NaCaCl3 (R3c) was studied in HSE06 hybrid DFT, where its effective mass of electrons equals 0.42 m0.
Within r²SCAN+D3(BJ), Bi₂OS₂ (C2/m) is found to have a lowest ω_opt(Γ) (< 0 if imaginary) of 33.55 cm-1.
Within r²SCAN + spin-orbit coupling, holes in SrTi(PO4)2 (C2/c) is found to have a largest ratio of power factor to scattering time at 300 K of 19 ×10¹⁰ W/(m K² s), a largest ratio of power factor to scattering time at 600 K of 28 ×10¹⁰ W/(m K² s) and a largest ratio of power factor to scattering time at 900 K of 28 ×10¹⁰ W/(m K² s).
Within r²SCAN+U, CrTi(PO₄)₃ (P1) is found to have an effective mass of electrons of 6.10 m0.
ZnV2O6 (Amm2) (-1% biaxial strain in the (001) plane) was studied in DFT (PBEsol), where its static dielectric constant equals 14.3. As measured, unstrained ZnV2O6 (C2/m) has a static permittivity of 14.6 (polycrystal, microwave dielectric measurement).
PdPt2Sn6 (P-3m1) was studied in r2SCAN meta-GGA, where its Pd 4d PDOS at EF (states/eV/Pd atom) equals 0.18, its Pt 5d PDOS at EF (states/eV/Pt atom) equals 0.17, its Sn 5s PDOS at EF (states/eV/Sn atom) equals 0.085 and its Sn 5p PDOS at EF (states/eV/Sn atom) equals 0.22.
V₄Mo₂O₁₃ (P1) was studied in r²SCAN+U (remark: not an altermagnet), where its degree of spin polarisation of a current flowing in the best direction equals 0.00 %, its maximum altermagnetic spin splitting equals 0.00 eV and its avg. altermagnetic splitting ΔE_avg equals 0.000 eV.
Within r2SCAN meta-GGA, GeAs (C2/m) is found to have a calculated bandgap energy of 0.00 eV. As measured, GeAs (monoclinic layered, C2/m) has a band gap of 0.8 eV (single crystal, 77 K, scanning tunnelling spectroscopy).
Within r²SCAN+rVV10 with dielectric-dependent hybrid r²SCAN band edges, ZnO(0001)A with an AlN(0001)B overlayer, fit 3 (remark: this method missed its lab check) is found to have a valence band lineup (film measured from the substrate) of -0.63 eV and a conduction band lineup (film measured from the substrate) of 2.70 eV. In experiments on the interface of AlN with ZnO, the valence band offset is 0.4 eV (in size, film, ZnO grown by plasma-enhanced MBE, XPS) and the conduction band offset is 3.29 eV (in size, XPS).
Within r2SCAN meta-GGA, IrAsF₆ (R3̄) is found to have a calculated Eg^dir of 2.216 eV.
Ca3Ni2Sn4 (C2/m) was studied in r2SCAN meta-GGA, where its reflectance at 450 nm equals 48 %, its reflectance at 550 nm equals 43 %, its reflectance at 633 nm equals 50 % and its reflectance at 650 nm equals 49 %.
Within PBEsol+DMFT, NbSe₂ (P6₃mc) is found to have a maximum PM-phase persistent d-shell moment of 0.164 Bohr magnetons, a highest instantaneous on-site magnetic moment of the d electrons of 1.707 Bohr magnetons and a quasiparticle mass enhancement of 1.125.
Sr₂MgNiSn₆ (P3̄m1) was studied in r2SCAN meta-GGA, where its real part ε1 of the complex permittivity for 633 nm light equals -9.0 and its imaginary part of the dielectric function at 633 nm equals 22.
Within r2SCAN meta-GGA, CuZn₅Ga (C2/c) is found to have a lightness in the CIE L*a*b* color space of 90, a CIELAB red-green coordinate a* of 0.00, a color parameter b* of -2 and a colour coordinate C* (CIELAB) of 2.
A dilute Nb solute in CoPt3 (Pm-3m) was studied in r2SCAN meta-GGA (remark: it replaces Co; with a chemical potential of -0.44 eV for the replaced atom), where its impurity solution energy relative to its pure element equals -2.86 eV.
Ni₅Pt₆As (Immm) was studied in r2SCAN meta-GGA, where its arsenic electric field gradient (Vzz) equals 1.95 ×10²¹ V/m², its As quadrupolar asymmetry parameter ηQ equals 0.65, its unsigned quadrupole coupling constant (QCC) of As equals 14.7 MHz and its highest-frequency As NQR line equals 7.83 MHz.
Ag6TeSe2 (C2/c) was studied in r2SCAN meta-GGA, where its Ag 4d PDOS at EF (states/eV/Ag atom) equals 0.006, its Te 5s PDOS at EF (states/eV/Te atom) equals 0.001, its Te 5p PDOS at EF (states/eV/Te atom) equals 0.036 and its Se 4p PDOS at EF (states/eV/Se atom) equals 0.033.
Within r2SCAN meta-GGA, the (110) surface of MnAl3 (P-1) is found to have a γ_surf of 1.36 J/m2.
Within r2SCAN meta-GGA, Zr₆AlSn₂ (P6̄2m) is found to have a single-crystal elastic constant C11 of 195 GPa, a single-crystal elastic constant C12 of 72.9 GPa, a single-crystal elastic constant C13 of 80.7 GPa, a single-crystal elastic constant C33 of 140 GPa and a single-crystal elastic constant C44 of 71.9 GPa.
Within r²SCAN+rVV10, Bi₂Sn₂O₅ (P2₁) is found to have a mass per unit volume of 8.16 g/cm3 and a decomposition energy (negative if stable) of 62 meV atom⁻¹.
SrPbGeS₄ (P2₁/m) was studied in r²SCAN+rVV10, where its ΔE(VB1–VB2) equals 0.18 eV.
Within r²SCAN with HSE06 band edges, Te vacancy in Sr2MgTeO6 (C2/m) is found to have a zero-phonon line for hole capture in charge state +1 of 2.30 eV, a dFC (hole capture, initial charge state +1) of 1.93 eV, an average phonon energy for hole capture in charge state +1 of 32 meV, a lower bound on the electron–phonon coupling strength (Huang–Rhys S) for hole capture at defect charge +1 of 59.9 and a classical hole capture barrier from the configuration coordinate diagram (initial charge +1) of 0.02 eV.
Within r²SCAN + spin-orbit coupling, Tl₂Cu₂ZrS₄ (C2/m) is found to have a spin-splitting energy ΔE (VB) of 0.00 meV, a valence-band spin-splitting constant of 0.00 eV Å, a conduction-electron spin splitting of 0.00 meV and a SOC-induced spin-splitting parameter α (conduction band) of 0.00 eV Å.
Within r²SCAN+rVV10 with HSE06 band edges, the Sn_Sb defect in orthorhombic Sb₂Se₃ (Pnma) (4c site at fractional coordinates (0.36, 0.25, 0.96), growth optimized for forming this defect) (remark: further charges may be stable) is found to have a defect formation energy E^f for a mid-gap Fermi level of 0.25 eV.
Within HSE06 hybrid DFT, Rb₂VO₃ (Cmcm) is found to have a largest unsigned sphere-projected magnetic moment among vanadium sites of 0.74 Bohr magnetons.
Nb₃Au (Cmmm) was studied in r2SCAN meta-GGA, where its electron occupation of the 4d subshell per niobium atom equals 4.3, its centre of gravity of the occupied Nb 4d states with respect to the Fermi energy equals -1.79 eV, its electron occupation of the 5d subshell per gold atom equals 9.6 and its centre of gravity of the occupied Au 5d states with respect to the Fermi energy equals -5.19 eV.
Within DFT (PBEsol), β-TaNO (P21/c) is found to have a calculated bandgap energy of 1.87 eV. In experiments on it, the band gap is 2.4 eV (powder, metal-loaded photocatalyst).
Within r²SCAN+rVV10, I-42m NiSi3P4(101) on P63/mmc MnTe(10-12) is found to have a separation work of 1.06 J/m2, a minimum atom–atom distance between film and substrate of 2.38 Å and a potential step due to the interface dipole of 0.55 eV.
Zr₃SeS₂H₃Cl₃ (Cm) was studied in MACE-MPA-0+D3(BJ) (machine-learned potential), where its enthalpy of formation equals -1.43 eV atom⁻¹.
Within HSE06 hybrid DFT, the S_N defect in melt-quenched amorphous Si₀.₄N₀.₄O₀.₂ (remark: this method missed its lab check in oxides; a learned potential made the glass; only 3 of 6 sites gave a value) is found to have a SD of vertical charge transition level from E_VBM across defect sites (q: -1 → 0) of 0.50 eV.
Within r²SCAN+rVV10, Na₂PbGeCl₆ (R3) is found to have a mh* (ab plane) of 1.1 m0 and a c-axis hole mass mh,c of 1.4 m0.
La₂Ir₃RhGe₄ (P4̄m2) (under 20 GPa pressure) was studied in PBEsol+DMFT, where its maximum PM-phase persistent d-shell moment equals 0.000 Bohr magnetons, its highest instantaneous on-site magnetic moment of the d electrons equals 1.175 Bohr magnetons and its quasiparticle mass enhancement equals 1.008.